First-principles data

r²SCAN run on In2V2O7 [Fd-3m] finished: B0 = 213 GPa
r²SCAN+rVV10 run on Pt2Te4Cl [R-3m] finished: N(EF) = 0.25 per eV per atom
GGA-PBEsol run on Sn2Mn3 [Pnma] finished: ρ(300 K) = 130.0 μΩ-cm
r²SCAN run on BaMgO2 [Cmcm] finished: Ba phonon band center = 104 cm⁻¹, Mg phonon band center = 365 cm⁻¹, O phonon band center = 347 cm⁻¹
r²SCAN run on LaRuH5 [P21/m] finished: bulk resistivity times mean free path along the axis where the product is largest = 148 ×10⁻¹⁶ Ω m²
r²SCAN run on one-dimensional long-period superstructure Cu3Pd [P4/mmm], (100) face finished: specific surface energy = 1.75 J/m2
r²SCAN with spin–orbit coupling run on BaC2 [C2/c], electrons finished: (PF/τ)_max (900 K, abs(S) ≥ 100 μV/K) = 21 ×10¹⁰ W/(m K² s)
LDA run on Mn2GeCl6 [C2/m], ↑↑↓↓ spin order finished: total magnetic moment per atom = 0.00 μ_B/atom
PET-OMAD-S (machine-learned potential) run on SiGe7 [I-42m] finished: volume = 22.4 Å3/atom
r²SCAN+U shifted to the HSE06 gap run on orthorhombic Cr2Mo3O12 [Pbcn] finished: lowest photon energy with direct absorption coefficient α_dir ≥ 1 μm⁻¹ = 4.21 eV, calculated optical absorption onset relative to Eg = 0.03 eV, lowest photon energy with direct absorption coefficient α_dir ≥ 10 μm⁻¹ = 4.46 eV, α_dir(589 nm) = 0.00 per μm, η_max of an ideal 0.5 μm thick solar cell (direct transitions only) = 0.0 %
r²SCAN+rVV10 run on ZrInAl2 [P4/mmm] finished: density of states within about 0.2 eV of the Fermi energy = 0.487 states/eV per atom
r²SCAN run on Ir2EuGeSi [I4mm] finished: formation energy = -0.92 eV per atom
r²SCAN+U run on TaTiFeO6 [P4_2nm] finished: electric field gradient Vzz at Ta = -13.6 ×10²¹ V/m², Ta quadrupolar asymmetry parameter ηQ = 0.71, absolute value of eQV_zz/h at the tantalum nucleus = 1044 MHz, highest-frequency Ta NQR line = 212 MHz
r²SCAN+rVV10 run on Hf28.2La6.2O65.6 glass (remark: a learned potential made the glass; this method failed its lab check; its conductivities tend to be low) finished: harmonic Allen-Feldman heat conductivity at 300 K = 0.798 W m-1 K-1, thermal diffusivity κ/(ρc) at 300 K = 0.325 mm²/s
r²SCAN+rVV10 run on F-43m InAs(100) on Amm2 La4O4Se3(100) finished: work of separation W_sep = 0.571 J/m2, minimum interfacial distance = 2.25 Å, potential step due to the interface dipole = 1.15 eV
r²SCAN+U run on Ti2CaO4 [Cmcm], absolute temperature 300 K finished: phonon frequency below which 50% of the heat is carried = 104 cm⁻¹, phonon frequency below which 90% of the heat is carried = 280 cm⁻¹
r²SCAN run on Cu4PtRh [P4/mmm], (110) face, film 3.8 angstroms in thickness finished: density of states within about 0.2 eV of the Fermi energy = 1.034 states/eV per atom
HSE06+BSE run on TaRb2SCl5 [I4mm] finished: binding energy Eb of the lowest-energy direct exciton = 1.875 eV, EX (lowest bright state) = 2.366 eV
r²SCAN run on Lu2CaO4 [Pnma], (201) face (remark: may be polar) finished: specific surface energy = 1.38 J/m2
r²SCAN+rVV10 run on Ia-3 Y2O3(110) on R3m RbIO3(11-20) finished: work of separation W_sep = 0.922 J/m2, minimum interfacial distance = 2.10 Å, potential step due to the interface dipole = -0.798 eV
r²SCAN run on Al4AgY5 [P4/mmm] finished: first-neighbor distance r(Y–Al) = 3.11 Å, first-neighbor distance r(Y–Ag) = 3.14 Å
GGA-PBEsol run on Pt2Co3Fe3 [Fmmm] (remark: without LO-TO splitting) finished: highest optical phonon frequency at Γ = 293 cm⁻¹
r²SCAN with spin–orbit coupling run on DyAsS [Pnma], p-type conduction (remark: The undoped crystal's own electrons and holes change the coefficient by 10 μV/K or more up to 10¹⁹ per cm³ at 300 K, up to 10¹⁹ at 600 K and up to 10²⁰ at 900 K, and the second set's often at heavier doping and lower temperature too. Those values, of which some even have their sign reversed, hang on the gap, and on giving electrons and holes the same relaxation time. r2SCAN usually makes a gap too narrow. In the DFT code and without spin-orbit coupling, HSE06 gives these bands a gap of 0.03 eV) finished: absolute Seebeck coefficient S(T = 300 K) at doping level N = 1e+18 cm⁻³ = -55 μV K⁻¹, absolute Seebeck coefficient S(T = 300 K) at doping level N = 1e+19 cm⁻³ = 119 μV K⁻¹, absolute Seebeck coefficient S(T = 300 K) at doping level N = 1e+20 cm⁻³ = 19 μV K⁻¹
MACE-MPA-0 (machine-learned potential) run on SnCd3Te4 [R-3m] (remark: without LO-TO splitting) finished: highest optical phonon frequency at Γ = 121 cm⁻¹
r²SCAN with spin–orbit coupling run on PbBPO5 [P3121], holes finished: absolute Seebeck coefficient S(T = 600 K) at doping level N = 1e+18 cm⁻³ = 737 μV K⁻¹, absolute Seebeck coefficient S(T = 600 K) at doping level N = 1e+19 cm⁻³ = 538 μV K⁻¹, absolute Seebeck coefficient S(T = 600 K) at doping level N = 1e+20 cm⁻³ = 339 μV K⁻¹, absolute Seebeck coefficient S(T = 600 K) at doping level N = 1e+21 cm⁻³ = 136 μV K⁻¹
r²SCAN run on Ga2Rh4FeMg [P4/mmm] finished: electric field gradient Vzz at Mg = -0.06 ×10²¹ V/m², Mg quadrupolar asymmetry parameter ηQ = 0.00, absolute value of eQV_zz/h at the magnesium nucleus = 0.286 MHz, highest-frequency Mg NQR line = 0.086 MHz, electric field gradient Vzz at Fe = 0.78 ×10²¹ V/m², Fe quadrupolar asymmetry parameter ηQ = 0.00
r²SCAN with HSE06 band edges run on Zn4P6N12S [I-43m], N on the S site, Δμ from equilibrium with the host's decomposition products finished: formation energy for EF in the middle of the band gap = 2.04 eV
r²SCAN with spin–orbit coupling run on Pb2O3 [P21/c] (remark: The undoped crystal's own electrons and holes change the coefficient by 10 μV/K or more up to 10¹⁸ per cm³ at 900 K, and the second set's often at heavier doping and lower temperature too. Those values hang on the gap, and on giving electrons and holes the same relaxation time. r2SCAN usually makes a gap too narrow. HSE06 gives these bands a gap of 1.97 eV) finished: Seebeck coefficient at zero doping and 900 K with 1/τ(E) ∝ DOS(E) = -665 μV K⁻¹
a hybrid's calculation of manganese's light (HSE06 ΔSCF on r²SCAN+U's structure, scaled to measurement) run on Ca3In2Br8 [R-3m] finished: Eem(Mn²⁺) = 2.025 eV
r²SCAN run on zinc orthotitanate [Imma] finished: electron effective mass along a = 0.85 m_0, b-axis electron effective mass = 1.1 m_0, c-axis electron effective mass = 1.9 m_0
mBEEF run on B2NP [P-4m2], (110)-plane biaxial strain: +1.5% finished: calculated E_gap = 1.46 eV
r²SCAN run on Sr2Cu3AuSb4 [P-4m2] finished: average Bader volume of Sr = 19.7 Å³, average Bader volume of Cu = 16.8 Å³, average Bader volume of Au = 25.3 Å³, average Bader volume of Sb = 29.3 Å³